Simulation summary

According to r²SCAN, glassy Hf26.6W5.1O68.4 (remark: a learned potential made the glass) has a static relative permittivity εr of 16.5. According to r²SCAN+rVV10, AgZn2GaSe4 [I-42m] has an enthalpy of formation of -0.7 eV per atom. At the r²SCAN+rVV10 with HSE06 band edges level, a face-centered cubic Pt(110)/tetragonal BaTiO3(110) Schottky contact, coincidence cell 2 (remark: this method failed a lab check: a barrier's change between two metals on one substrate) shows a ΦBn of 0.732 eV and a ΦBp of 2.55 eV. At the HSE level, O(i) in Hf3 O8 Sr2 [C2/m] shows a (2−/−) level relative to the valence band maximum of 3.53 eV and a (2−/−) level's depth below the conduction band minimum of 2.42 eV. According to r²SCAN+rVV10, the (101) facet of Mg3 Se1 Te2 [Cc] (outermost layer Mg, subsurface MgTe2Se, from the bulk band edges) has a surface electron affinity of 3.2 eV. According to r²SCAN, Al2 In1 Sc3 [P4/mmm] has a ħω_p of 3.12 eV, a root-mean-square Fermi velocity of 3.91 ×10⁵ m/s, a bulk resistivity × electron mean free path of 22.3 ×10⁻¹⁶ Ω m², a smallest intraband plasma frequency of 1.66 eV, a largest principal value of ωp of 3.64 eV and a resistivity–mean free path product along the best axis of 17.0 ×10⁻¹⁶ Ω m². At the r²SCAN level, Gd1 O2 Rb1 [R-3m] shows an ω_max of 495 1/cm, a highest zone-centre LO frequency of 473 1/cm, a mean phonon frequency of 225 1/cm, a Debye temperature from the first moment of the phonon density of states of 432 K, a largest phonon DOS gap of 19 1/cm and a zero-point energy of 41.9 meV per atom. According to r²SCAN with spin–orbit coupling, electron carriers in ordered Mg0.5Hg0.5Se [Cm] has a thermoelectric power (TEP) at 900 K with doping of 1e+18 per cubic centimetre of -388 μV K⁻¹, a thermoelectric power (TEP) at 900 K with doping of 1e+19 per cubic centimetre of -203 μV K⁻¹ and a thermoelectric power (TEP) at 900 K with doping of 1e+20 per cubic centimetre of -74 μV K⁻¹. At the AM05 level, B6 Mo1 Sc2 [P6/mmm] shows a density of states within about 0.2 eV of the Fermi energy of 0.159 states/eV per atom. According to r²SCAN+rVV10, Hg1 Mg2 S3 [Cmc2_1] has a density of 4.09 g/cc, an energy above the convex hull of competing phases of 51 meV per atom and a cohesive energy of the solid of 3.42 eV per atom. At the r²SCAN+SOC level, PdPtH6 [R-3] (+0.8% biaxial strain in the (10-10) plane) shows a V/N of 9 Å^3/atom. At the r²SCAN level, Al1 V2 Zn1 [P4/mmm] shows a reflectivity at 450 nm of 59 %, a reflectivity at 550 nm of 56 %, a reflectivity at 633 nm of 54 % and a reflectivity at 650 nm of 55 %. According to r²SCAN, Mg1 Sc3 Zn1 [Cmcm] has an average Bader volume of Sc of 16.7 Å^3, an average Bader volume of Mg of 19.1 Å^3 and an average Bader volume of Zn of 35.8 Å^3. At the r²SCAN level, Mg1 O4 Se1 [Pnma] shows an ω_max of 991 1/cm, a highest zone-centre LO frequency of 991 1/cm, a mean phonon frequency of 421 1/cm, a Debye temperature from the first moment of the phonon density of states of 808 K, a largest phonon DOS gap of 230 1/cm and a zero-point energy of 78.3 meV per atom. As measured, unstrained Fe (bcc, Im-3m) has a saturation moment per atom of 2.2 μB (0 K). According to GGA-PBEsol, A15 Fe [Pm-3n] (ε_biax = -1.2% in the (001) plane) has a magnetic moment per atom of 2.0 μB/atom. According to r²SCAN, As1 Ca1 Ge1 [P4/nmm] has a ħω_p of 4.23 eV, a root-mean-square Fermi velocity of 8.03 ×10⁵ m/s, a bulk resistivity × electron mean free path of 23.7 ×10⁻¹⁶ Ω m², a smallest intraband plasma frequency of 2.58 eV, a largest principal value of ωp of 4.85 eV and a resistivity–mean free path product along the best axis of 19.1 ×10⁻¹⁶ Ω m². According to r²SCAN, Cl1 K1 O3 [I-43m] has a r2SCAN high-frequency relative permittivity of 2.17. According to r²SCAN, Ca3 Hf3 N8 Ta1 [R-3m] has a total spin moment (SOC included) of 0.69 μB per formula unit. According to r²SCAN, Al1 B2 [P6/mmm] has a plasma energy ħω_p of 9.2 eV, a vF,rms of 1.53 ×10⁶ m/s, a N_↑(EF) + N_↓(EF) of 0.12 per eV per atom, an electron–phonon mass-enhancement parameter λ of 0.48, a transport electron-phonon coupling constant of 0.46 and a λtr-weighted median phonon energy of 55 meV. According to HSE, Ni3 O16 Te3 Ti2 [Cm] has a theoretical smallest valence-to-conduction band separation at the same k-point of 2.09 eV and a theoretical Eg (with SOC) of 2.09 eV. According to r²SCAN+rVV10, Ca1 La6 Te8 [Fm-3m] (remark: metallic, and in good metals electrons carry most of the heat) has a B/G ratio of 1.97, a longitudinal wave speed cL of 3.82 km/s, a shear sound velocity of 2.10 km/s, a mean sound velocity vm of 2.34 km/s, a Debye temperature θD of 212 K and a minimal lattice thermal conductivity (k_min) of 0.41 W/m-K. As measured, GaP0.4Sb0.6 (alloy, zinc blende, F-43m) has a band gap of 1.04 eV (film, 300 K, spectroscopic ellipsometry). At the HSEsol level, the (100) facet of ordered GaP0.4Sb0.6 [Imm2] (8.3 Å thick film) shows a theoretical direct band gap of 1.412 eV. Experiment gives Ag1 As1 Sr1 (P63/mmc) a Debye temperature of 220 K (single crystal, calorimetric, low-temperature Cp/T fit with T^3 and T^5 terms). According to r²SCAN, Ag1 As1 Sr1 [P6_3/mmc] has a mean phonon frequency of 112 1/cm, a Debye temperature from the first moment of the phonon density of states of 215 K, a largest phonon DOS gap of 0 1/cm, a zero-point energy of 20.8 meV per atom and a gravimetric heat capacity at constant volume (298 K) of 0.269 J/(g K). According to r²SCAN, Ca1 Rh3 Sn6 [Cmcm] has a V/N of 23 Å^3/atom.